Calculated properties

Task: estimate the DFT-r2SCAN result for rhombohedral ordered Mg0.5Zn0.5SnO3 in R3, No. 146.
Answer: hole mass in the heaviest direction 3.29 mₑ, holes' distance to the next band at their edge 0.22 eV, electrons' least distance to the next band, among the states near their edge 4.10 eV, holes' least distance to the next band, among the states near their edge 0.06 eV, distance from the electrons' edge to the other spin's 0.00 eV and distance from the holes' edge to the other spin's 0.00 eV

Q: What does DFT-PBE give for CsRbPb2Cl6 in P4/mmm?
A: The volume is 37.9 Å³/atom.

Q: What does DFT-PBE give for tetragonal NiRu in P4/mmm, No. 123 (remark: doubtful)?
A: The mean Fermi velocity is 3.505 10⁵ m/s.

Task: estimate the DFT-HSE06 result for monoclinic YKGeS4 in P21, No. 4.
Answer: calculated band gap 3.45 eV
Experiment gives it a band gap of 3.15 eV.

Task: estimate the an optimally tuned hybrid result for orthorhombic Ca2B3H12Cl in C2221, No. 20.
Answer: calculated band gap 8.75 eV

Task: estimate the DFT-r2SCAN result for orthorhombic NiCs2Sb2 in Imma, No. 74.
Answer: density 2.85 g/cm³, energy above competing phases 124 meV/atom and cohesive energy 2.59 eV/atom

Task: estimate the drift-diffusion with the PBEsol/HSE06 barrier result for the WC electrode on a bilayer dielectric of 2.2-nm-thick HfO2 and 0.5-nm-thick SiO2 with 1 carbon and 2 nitrogen atoms in the oxygen plane.
Answer: threshold voltage 0.196 V and channel charge 8.66 10¹²/cm²

Q: What does PET-OMat-S (machine-learned potential) give for orthorhombic Ru7Nb5WTi in Amm2, No. 38?
A: The lowest optical phonon at the zone centre (negative if imaginary) is -70.20 cm⁻¹.